Computed values

compound, space group, system, experiment, functional, remark, average volume per atom [A^3/atom]
CoNi7Si2Ge2, No. 6, under 10 GPa pressure, -, PBEsol, -, 10.5
HoCuW2O8, No. 13, -, volume = 12.17 Å³/atom (diffraction), r2SCAN, -, 12.1
In2Ge2Ga2Te5Se, Amm2, -, -, r2SCAN, -, 27.5
Hg3WN4, No. 121, under uniaxial strain of +2% in the [001] direction, -, r2SCAN, -, 16.2
TlTe, No. 140, -, volume = 32.37 Å³/atom (diffraction), r2SCAN+rVV10, -, 32.6
HgSbAs, No. 160, -, -, PET-OMat-S (machine-learned potential), doubtful: it relaxed to a cell whose proportions differ from the given one's by over 8%, 30.8
Cd2MnTe3, P3m1, -, -, r2SCAN+rVV10, -, 33.4
Ag2AuSn, I-4m2, -, -, r2SCAN, -, 18.9